[DFT-r2SCAN] Mg2NiPt (Fm-3m) (remark: the magnetic order is undecided): net magnetization = 0.00 μB per atom
[r²SCAN+rVV10] RbGdSe2 (P63/mmc): DOS effective mass md* of the conduction band = 1.1 m_e, effective density of states at the conduction band edge at room temperature = 2.8e+19 cm^-3, spacing of the two lowest conduction bands in the spin channel of the CBM = 0.00 eV, effective mass of holes = 0.99 m_e, hole density-of-states effective mass = 2.9 m_e, effective density of states in the valence band at room temperature = 1.2e+20 cm^-3
[DFT-r2SCAN] Au2CuSc3Zn3 (P-62m): bare conduction-electron plasma energy Ep = 4.68 eV, minimum Drude plasma frequency over polarization directions = 3.90 eV, lowest plasmon frequency = 12.36 eV, −Re(ε)/Im(ε) at a wavelength of 633 nm = 0.35, αs (opaque sample) = 37 %, light transmittance τv of a 10 nm layer = 26 %
[DFT-r2SCAN] CmNi2Pt3 (P6/mmm): mean net Bader charge per curium atom = 1.67 e, average Bader charge of Ni = 0.11 e, average Bader charge of Pt = -0.63 e
[DFT-PBEsol] MgHf3N4 (Pm-3m): frequency of the lowest Γ-point optical mode (negative values denote imaginary frequencies) = 139.7 cm^-1, electron-phonon coupling strength λ = 0.442, electron mean free path at room temperature = 9.762 nm
[DFT-PBEsol] CsCl-type CoSc: net magnetization = 0.00 μB per atom
[DFT-r2SCAN] Ag2SrZn10 (Fmmm): occupation n_4d per Ag atom = 9.9, silver 4d band centre (filled states only, Fermi level at zero) = -5.40 eV, occupation n_3d per Zn atom = 10, zinc 3d band centre (filled states only, Fermi level at zero) = -7.58 eV
[DFT-r2SCAN] NiZr2Se4 (Cm): PDOS(EF) of nickel 3d orbitals per eV per atom of Ni = 0.058, PDOS(EF) of zirconium 4d orbitals per eV per atom of Zr = 0.066, PDOS(EF) of selenium 4p orbitals per eV per atom of Se = 0.012
[DFT-HSE06] AgCu2PS4 (I-42m), interstitial Cu: (+1/−1) thermodynamic transition level above the valence band edge = 1.98 eV, (+1/−1) thermodynamic transition level below the conduction band edge = 0.56 eV
[DFT-HSE06] Ta2V0.25Cr0.75O6 (P42/mnm), random alloy: calculated VBM–CBM gap = 1.33 eV
[r²SCAN shifted to the HSE06 gap] RbKBiF6 (P-31c): long-wavelength limit of the optical refractive index n∞ = 1.47, optical dielectric constant = 2.17, optical constant n at 589 nm = 1.49, optical birefringence (λ → ∞) = 0.022
[r²SCAN+rVV10] P4/mmm TaRu(101) on Cmcm SrSn(111), fit 3: work of separation per unit area = 2.05 J/m^2, closest atomic contact across the interface = 2.78 Å, work function difference (TaRu minus SrSn) = 1.17 eV
[DFT-HSE06] Na4InSbO6 (C2): calculated min. direct gap = 4.19 eV, calculated SOC-corrected band gap = 4.10 eV, calculated min. direct gap (incl. SOC) = 4.19 eV
[DFT-r2SCAN] CuInLa (P-62m): dω/dP of the highest-frequency phonon = 4.7 cm-1/GPa, γi of the highest-frequency mode = 1.90, minimum Grüneisen coefficient of vibrational modes with wavenumbers of at least 50 cm-1 = 1.0, incompressibility = 66 GPa
[DFT-r2SCAN] Ho2Pb3S12Sn3 (Pmc21): volume = 23.1 Å3/atom
[r²SCAN+rVV10] AsS3Y (Ama2), at 600 K: median MFP of heat-carrying phonons = 4.6 nm, v_median of heat-carrying phonons = 1.9 km s⁻¹, thermal-conductivity-weighted median phonon lifetime = 2.3 ps
[r²SCAN+U] Zn2FeAl3O8 (R-3m): cv at 298 K = 0.619 J/g·K
[DFT-r2SCAN] Ag2BaS4Sn (I222): cohesion energy = 3.79 eV per atom
[MS-PBEl] Hf5Te4 (I4/m), substitutional bromine on the tellurium site, 1 in 12 (remark: doubtful: it includes the strain energy of another functional's geometry): substitutional energy = 1.13 eV
[r²SCAN+rVV10] Cr (100)/trigonal Si3N4 (10-10) interface: closest atomic contact across the interface = 2.08 Å, interface dipole barrier = -0.17 eV
[DFT-r2SCAN] Na2Ga2O2SSe (Pm), +1% biaxial strain in the (001) plane: volume = 19.3 Å3/atom
[DFT-HSE06] Cu2InGaTe4 (I-4), (110) surface, ending in CuInTe2 over Te, from the bulk band edges: surface EA = 3.93 eV
[DFT-r2SCAN] AuMg6Sn (P4/mmm), tin-119 Mössbauer spectra: tin isomer shift referenced to SnO2 or CaSnO3 = 2.06 mm/s, Mössbauer quadrupole splitting of tin = -0.58 mm/s, principal component of the electric field gradient at the tin site = 7.00 ×10²¹ V/m², tin electric field gradient (EFG) asymmetry parameter = 0.00
[DFT-r2SCAN] AsCu5 (Cmme): absorptive part of the interband relative permittivity at 3 eV = 10, absorptive part of the interband relative permittivity at 5 eV = 6.7
[DFT-r2SCAN] MoCr2Pt9 (P4/mmm): occupation n_4d per Mo atom = 5.1, molybdenum 4d band centre (filled states only, Fermi level at zero) = -3.53 eV, occupation n_3d per Cr atom = 4.9, chromium 3d band centre (filled states only, Fermi level at zero) = -2.06 eV, occupation n_5d per Pt atom = 8.9, platinum 5d band centre (filled states only, Fermi level at zero) = -3.79 eV
[DFT-r2SCAN] Ca2OTe (P4/nmm): Fröhlich polaron constant α of conduction electrons = 1.50, electron polaron binding energy = 59 meV, polaron effective mass m*p (electron) = 0.49 m_e, hole Fröhlich coupling constant = 2.53, polaron binding energy Ep (holes) = 102 meV, effective longitudinal optical phonon frequency = 39 meV
[DFT-r2SCAN] Ag5Au6Bi (Immm): ρλ along the worst axis = 16.2 ×10⁻¹⁶ Ω m²
[DFT (LDA)] PdPt2NiGe2 (P3m1), -1.5% uniaxial strain along [1-100]: average DOS within approximately ±0.2 eV of the Fermi level = 0.371 states/eV per atom
[DFT-r2SCAN] ClO4Sr2V (Pbcm), at 300 K: κph ∥ a = 1.8 W/(m K), lattice thermal conductivity along the b axis = 2.5 W/(m K), lattice part of the thermal conductivity along c = 2.0 W/(m K)
[RPBE] Br3Mo (Pmmn) (remark: it relaxed far from the starting structure): lattice parameter along the a axis = 6.222 Å, b-axis length = 14.122 Å, c = 8.178 Å; vs observed: a = 6.06, b = 11.423, c = 6.595 Å (diffraction, on the paper's own axes)
[DFT-HSE06] Cs2F12Hg3Li (R-3): largest absolute integrated magnetization in any Hg atomic sphere = 0.35 Bohr magnetons, largest absolute integrated magnetization in any F atomic sphere = 0.18 Bohr magnetons
[HSE06+BSE] O7Si2SrZr (C2): lowest direct exciton binding energy = 1.441 eV, energy of the first bright exciton = 5.314 eV, refractive index at 589 nm including excitonic effects = 1.893